DFT-r2SCAN run on Ba4Al3Ge5 (P-6m2), (10-10) surface, ending in Al (out of AlGe3) over Ge (out of Al2Ge2), half a plane of Ba and AlGe3 finished: work function Φ = 3.8 eV
DFT-r2SCAN run on ThFe5 (P6/mmm), (0001) surface, ending in 3 Fe over ThFe2 finished: work function Φ = 4.2 eV
DFT-r2SCAN run on Zn₁₂Dy(110) (I4/mmm), a half-occupied layer of Zn termination above 2 Zn and 2 Zn finished: work function Φ = 4.5 eV
DFT-r2SCAN run on RhIr₂(001) (Immm), slab thickness = 4.0 Å finished: work function Φ = 4.9 eV
DFT-HSE06 run on Zr₂Y₃CaN₆(100) (C2/m), slab thickness = 7.1 Å finished: work function Φ = 2.1 eV
DFT-HSE06 run on Pt2Pd2Ni5 (C2/m), (100) surface, 10.4 Å film finished: work function Φ = 4.3 eV
DFT-r2SCAN run on V5CrSi2 (P-4m2), (100) surface, ending in half a plane of V over V2Si finished: work function Φ = 4.0 eV
DFT-r2SCAN run on Sn₅Ba(0001) (P6/mmm), a half-occupied layer of Ba termination above 2 Sn finished: work function Φ = 1.7 eV
DFT-PBEsol run on BiZr(101) (P4/nmm), slab thickness = 13.4 Å finished: work function Φ = 3.5 eV
DFT-r2SCAN run on Ga₂PtHf₂(001) (C2/m), slab thickness = 8.6 Å finished: work function Φ = 4.0 eV
DFT-r2SCAN run on TaHf₃Se₈, sheet finished: work function Φ = 5.0 eV
DFT-r2SCAN run on Al₂GaFe₃(10-10) (P6₃/mmc) finished: work function Φ = 4.4 eV
SCAN+rVV10 run on AlWO₄(100) (Cmmm), slab thickness = 15.9 Å (remark: doubtful) finished: work function Φ = 7.2 eV
DFT-r2SCAN run on BaMn3O6 (C2/m), (110) surface, ending in BaO over 2 O finished: work function Φ = 3.6 eV
DFT-r2SCAN run on Al₄CoMn₃(104) (P4/mmm), Al4CoMn3 termination above Al4CoMn3 finished: work function Φ = 4.7 eV
HSE12 run on Al₃Ni₂Mn(110) (P4/mmm), slab thickness = 5.9 Å (remark: doubtful) finished: work function Φ = 4.8 eV
DFT-r2SCAN run on AlOsNb₆(110) (Pm-3) finished: work function Φ = 4.0 eV
DFT-r2SCAN run on GaPtTi₂(312) (I4/mmm) finished: work function Φ = 3.9 eV
DFT-r2SCAN run on Al₅FeHo(113) (P4/mmm) finished: work function Φ = 4.0 eV
DFT-r2SCAN run on GaCoHf(11-21) (P-62m), 2 Co termination above 2 Hf finished: work function Φ = 4.1 eV
r2SCAN+D3(BJ) run on Zr3NbSe8 (R-3m), sheet, 1 layer finished: work function Φ = 5.2 eV
DFT-r2SCAN run on ScRhCoIn (F-43m), (110) surface, 8.8 Å film finished: work function Φ = 4.2 eV
DFT-r2SCAN run on Co₂FeMnP₂(010) (Pmc2₁) finished: work function Φ = 4.8 eV
DFT-r2SCAN run on Hf₂Si(101) (I4/mcm) finished: work function Φ = 3.4 eV
DFT-r2SCAN run on CoLaSi(100) (P2₁3), spin polarisation off finished: work function Φ = 3.2 eV [experiment: CoLaSi (P4/nmm): work function 2.7 eV]
DFT-r2SCAN run on Mg₂B(10-11) (R3m), B termination above Mg finished: work function Φ = 3.9 eV
r2SCAN+SOC run on Rh₃Ir(110) (Pmmm), slab thickness = 6.6 Å finished: work function Φ = 5.1 eV
DFT-r2SCAN run on Y₈MgS₄(101) (I4/m), slab thickness = 11.0 Å finished: work function Φ = 3.1 eV
DFT-r2SCAN run on CaRu2As2 (I4/mmm), (001) surface, ending in half a plane of Ca over As finished: work function Φ = 2.0 eV
r2SCAN+SOC run on Sc₅Se₄S(100) (I4/m), slab thickness = 8.5 Å finished: work function Φ = 2.8 eV